Simulation summary

CoRh9Pt2 (P4/mmm)
functional: r2SCAN
Fermi-level DOS including spin-orbit effects: 1.20 per eV per atom
cohesive energy with SOC: 5.20 eV/atom

Hf2TaSe6 (C2/m, #12)
functional: r2SCAN+rVV10
Fermi-level DOS including spin-orbit effects: 0.30 per eV per atom

SnGeS3 (Pnma, #62)
functional: HSE06
calculated Eg (direct): 1.68 eV
bandgap calculated with spin–orbit coupling (SOC): 1.41 eV
measured: SnGeS3 (P21/c): band gap 2.23 eV

Sc4CO3 (Pm-3m, #221)
functional: r2SCAN
shear elastic modulus: 140 GPa
Young's modulus E: 337 GPa
Poisson coefficient: 0.20
theoretical density: 4.37 g cm⁻³
bulk modulus under hydrostatic loading: 189 GPa
universal anisotropy index A^U: 0.05

GdCl3 (P63/m)
functional: r2SCAN
Gd–Cl nearest-neighbor distance: 2.82 angstrom

LaIrPdSb2 (P4/nmm, #129)
functional: r2SCAN
unscreened Drude plasma frequency ħω_p: 4.34 eV
minimum principal-axis bare plasma energy ħω_p,min: 2.92 eV
lowest plasmon frequency: 14.95 eV
solar absorptance of an opaque sample: 49 %
visible light transmittance of a 10 nm film: 37 %
hyperbolic bandwidth: 0.00 eV

SrAl2SiO6 (C2/c)
functional: r2SCAN
Vzz at the Sr nucleus: -10.9 ×10²¹ V/m²
ηQ(Sr): 0.47
Sr quadrupolar coupling magnitude: 80.3 MHz
highest nuclear quadrupole resonance frequency of strontium: 13.1 MHz
Vzz at the Al nucleus: -3.20 ×10²¹ V/m²
ηQ(Al): 0.78

PtS (P42/m, #84)
functional: GAM
calculated largest energy gap near the Fermi level: 0.264 eV
calculated ε(lowest unoccupied) − ε(highest occupied): 0.264 eV
measured: PtS (P42/mmc): optical gap 0.8 eV (300 K, direct)

EuIn2As2 (P63/mmc, #194)
functional: PBE+D3
V/N: 27.3 Å3/atom
measured: volume 27.42 Å³/atom (90 K, diffraction)

Sr3Pt2Ga4 (C2/m)
functional: r2SCAN
elastic stiffness C11: 82.6 GPa
elastic stiffness C12: 33.3 GPa
elastic stiffness C13: 40.0 GPa
elastic stiffness C22: 109 GPa
elastic stiffness C23: 44.8 GPa
elastic stiffness C33: 89.9 GPa

C14H10N2 (P21/c, #14)
functional: LDA
remark: doubtful: it includes the strain energy of another functional's geometry
enthalpy of formation: -0.05 eV/atom

YMg8Cu4 (I4/mmm, #139)
functional: r2SCAN
L* value: 84
CIE a*: -1
CIE b*: 1
metric chroma C*ab: 1

BaHf(BO3)2 (R-3c), O vacancy
functional: r2SCAN with HSE06 band edges
remark: further charges may be stable
(2+/0) transition level above the valence band: 3.60 eV
(2+/0) transition level below the conduction band: 3.00 eV
(0/-) acceptor level above the valence band: 5.37 eV
(0/-) acceptor level below the conduction band: 1.22 eV
(-/2-) double acceptor level above the valence band: 5.89 eV
(-/2-) double acceptor level below the conduction band: 0.70 eV

CrFeIr6 (P4/mmm, #123)
functional: r2SCAN
mean interband ε″ (800–2500 nm): 75

CrOsO4 (P21212, #18)
functional: r2SCAN
shear elastic modulus: 109 GPa
Young's modulus E: 284 GPa

Li3ClF2 (Immm)
functional: r2SCAN
Li–F nearest-neighbor distance: 1.94 angstrom
Li–Cl nearest-neighbor distance: 2.56 angstrom

ZnSe (R3m), holes
functional: r2SCAN + spin-orbit coupling
peak relaxation-time-normalized power factor at room temperature: 6.0 ×10¹⁰ W/(m K² s)
peak relaxation-time-normalized power factor at 600 K: 16 ×10¹⁰ W/(m K² s)
peak relaxation-time-normalized power factor at 900 K: 32 ×10¹⁰ W/(m K² s)

VPd7 (Fm-3m)
functional: LDA
net magnetization: 0.10 μ_B/atom

GaTaO4 (Cmmm, #65)
functional: PBEsol
wavenumber of the lowest-lying optical phonon at the Brillouin zone centre (negative if imaginary): 91.17 cm⁻¹
average high-frequency dielectric constant: 5.150
long-wavelength refractive index n∞ averaged over polarisation directions: 2.269

Co4RuAl3 (P4mm, #99)
functional: r2SCAN+SOC
net magnetization: 0.74 μ_B/atom

K2O (Pnma, #62)
functional: r2SCAN
remark: without LO-TO splitting
top zone-centre optical mode: 331 cm⁻¹

HgIn2Te2Se2 (P1)
functional: r2SCAN+rVV10
m*_DOS (electrons): 0.11 m₀
effective density of states in the conduction band at room temperature: 9.3e+17 cm^-3
energy distance from the lowest conduction band to the next: 1.25 eV
effective mass of holes: 0.47 m₀
DOS effective mass m*_DOS (holes): 0.85 m₀
effective density of states in the valence band at room temperature: 2e+19 cm^-3

Pt3In2Sn2 (C2/m, #12)
functional: HSE06
calculated band gap: 0.00 eV

PbHfS3 (Pnma, #62), at 300 K
functional: r2SCAN+rVV10
third- to second-order force ratio F3/F2 in percent at classical thermal displacements: 17
percentage contribution of four-phonon processes to the scattering of heat-carrying phonons: 11
100 × κC/(κP + κC): 9